Crystal & Symmetry & System & Theory & Average linear thermal expansion coefficient at 300 K [ppm/K] & Grüneisen parameter at 300 K & Cp(300 K) [J/(mol K)] & Entropy (298.15 K) [J/(mol K)] & expt. \\
\hline
TaV3 & Fm-3m & - & PBEsol & 8.136 & 1.667 & 99.48 & 132.00 & - \\
calcium lead sulfide (Ca3PbS4) & Pm-3m & - & PBEsol & 13.76 & 1.538 & 190.72 & 257.52 & - \\
half-Heusler MgNiSb & F-43m & - & PET-OMAD-S (machine-learned potential) & 13.76 & 1.706 & 71.37 & 94.29 & - \\
niobium vanadium boride (NbV2B6) & R-3m & - & PBEsol & 5.663 & 1.576 & 142.65 & 104.22 & - \\
lithium magnesium zinc arsenide (Li2MgZnAs2) & P-4m2 & - & PBEsol & 16.06 & 1.269 & 137.34 & 170.34 & - \\
zinc oxide (ZnO) & F-43m & at 1.5 GPa & PET-OMAD-S (machine-learned potential) & 2.770 & 0.436 & 40.20 & 45.58 & ZnO (P63mc) at ambient pressure: linear thermal expansion coefficient 4 10⁻⁶/K (average coefficient), Grüneisen parameter 0.81, standard entropy 43.64 J/(mol K) (single crystal, 298.15 K, calorimetry); ZnO (hexagonal, P63mc) at ambient pressure: heat capacity 40.2 J/(mol K) (single crystal) \\
half-Heusler HfNiSn & F-43m & - & PET-OMAD-S (machine-learned potential) & 8.402 & 1.465 & 71.70 & 101.79 & - \\
rock-salt BaS & Fm-3m & - & PBEsol & 12.89 & 1.435 & 48.86 & 78.80 & linear thermal expansion coefficient 12 10⁻⁶/K (cubic, 298 to 1273 K), heat capacity 49.37 J/(mol K) (298 K), standard entropy 78.2 J/(mol K) (298.15 K, evaluated compilation) \\